Simulation summary

## rhombohedral CsLaIn2I6 (R3)
r2SCAN results
mean atomic volume: 51.6 Å^3/atom

## La3Pd2Zn2Ge4 (Immm)
r2SCAN results
mean atomic volume: 21.4 Å^3/atom

## Ti2NbIn (P4/mmm)
r2SCAN results
mean atomic volume: 18.3 Å^3/atom

## orthorhombic InGa3AsBi3 (Pmm2)
PET-OMAD-S (machine-learned potential) results
mean atomic volume: 30.7 Å^3/atom

## Heusler VFe2Ga
MACE-MPA-0 (machine-learned potential) results
mean atomic volume: 12.0 Å^3/atom

## tetragonal LaMn2SiGeC (P4mm)
HISS results
mean atomic volume: 16.6 Å^3/atom

## triclinic HgRuF6 (P-1)
r2SCAN results
mean atomic volume: 14.3 Å^3/atom

## NbMo (Cmmm)
vdW-DF3-opt2 results
mean atomic volume: 16.5 Å^3/atom

## monoclinic Mg2V4O9 (Cc)
r²SCAN+U results
mean atomic volume: 10.0 Å^3/atom

## CaMg2WN4 (Pmn21)
r2SCAN results
mean atomic volume: 14.0 Å^3/atom

## monoclinic Re2BrCl8 (C2/m)
r²SCAN+rVV10 results
mean atomic volume: 26.5 Å^3/atom

## hexagonal Sc2ZrO (P63/mmc)
SevenNet-l3i5 (machine-learned potential) results
remark: doubtful: it relaxed to a cell whose proportions differ from the given one's by over 8%
mean atomic volume: 16.0 Å^3/atom

## pyrochlore ytterbium titanate
PBE+D3 results
mean atomic volume: 11.5 Å^3/atom
experiment: volume 11.48 Å³/atom (293 K, diffraction)

## monoclinic Cs3TcN3 (C2/m)
r²SCAN+rVV10 results
mean atomic volume: 24.3 Å^3/atom

## orthorhombic Ta4GeC2 (Cmcm)
r2SCAN results
mean atomic volume: 13.7 Å^3/atom

## Zr5TaGe4 (P4/m)
r2SCAN results
mean atomic volume: 18.9 Å^3/atom

## orthorhombic Ba3Cu2Al9 (Immm)
r2SCAN results
mean atomic volume: 23.4 Å^3/atom

## Cu2CrS4 (P-42m), +1% biaxial strain in the (001) plane
r²SCAN+rVV10 results
mean atomic volume: 20.1 Å^3/atom

## hexagonal TaNi7 (P-6m2)
r2SCAN results
mean atomic volume: 11.3 Å^3/atom

## Zr2SnPtSe8 (P3m1), +2% biaxial strain in the (0001) plane
HSE06+D3(BJ) results
mean atomic volume: 23.5 Å^3/atom

## tetragonal Sc2TaW5Re (I4mm)
r2SCAN results
mean atomic volume: 17.6 Å^3/atom

## 1T-PtSe2 (P-3m1)
r²SCAN+rVV10 results
mean atomic volume: 21.2 Å^3/atom
experiment: volume 20.18 Å³/atom (diffraction)

## monoclinic Mg2Co2Ga3 (C2/m), (001)-plane biaxial strain: -2%
r2SCAN results
mean atomic volume: 14.8 Å^3/atom

## Sr2SnO4 (Cmce)
HSE06 results
mean atomic volume: 14.8 Å^3/atom